## spinel Sn₃N₄
r2SCAN meta-GGA results
gap slope with pressure: 52.5 meV/GPa
calculated gap slope with log volume: -9.85 eV
calculated least direct gap slope with log volume: -9.85 eV
hydrostatic bulk modulus: 188 GPa
experiment: bulk modulus = 158 GPa (powder, high-pressure X-ray diffraction in argon)

## MgV₂O₄ (P1̄)
r²SCAN+U results
gap slope with pressure: -10.3 meV/GPa
calculated gap slope with log volume: 1.50 eV
calculated least direct gap slope with log volume: 0.72 eV
log moment slope with log volume: 0.26
hydrostatic bulk modulus: 146 GPa

## Ti₄Fe₈GeSi₃ (R3̄m)
r2SCAN meta-GGA results
gap slope with pressure: 3.6 meV/GPa
calculated gap slope with log volume: -0.89 eV
hydrostatic bulk modulus: 246 GPa

## Sr₁₀Al₂ClF₂₅ (Fd3̄m)
r2SCAN meta-GGA results
gap slope with pressure: 96.6 meV/GPa
calculated gap slope with log volume: -7.26 eV
calculated least direct gap slope with log volume: -7.25 eV
hydrostatic bulk modulus: 75.1 GPa

## FeHf₂F₁₁ (Ibam)
r²SCAN+U results
gap slope with pressure: 48.6 meV/GPa
calculated gap slope with log volume: -3.69 eV
calculated least direct gap slope with log volume: -3.83 eV
log moment slope with log volume: 0.01
hydrostatic bulk modulus: 75.9 GPa

## CaP6N12H4 (Cmce)
r2SCAN meta-GGA results
gap slope with pressure: 39.4 meV/GPa
calculated gap slope with log volume: -4.03 eV
calculated least direct gap slope with log volume: -4.03 eV
hydrostatic bulk modulus: 102 GPa

## K₂NaInF₆ (Fm3̄m)
r2SCAN meta-GGA results
gap slope with pressure: 77.6 meV/GPa
calculated gap slope with log volume: -3.60 eV
calculated least direct gap slope with log volume: -4.26 eV
hydrostatic bulk modulus: 46.4 GPa

## CuMgNiF₆ (P4₂nm)
r²SCAN+U results
gap slope with pressure: 2.8 meV/GPa
calculated gap slope with log volume: -0.33 eV
calculated least direct gap slope with log volume: -0.33 eV
log moment slope with log volume: 0.03
hydrostatic bulk modulus: 119 GPa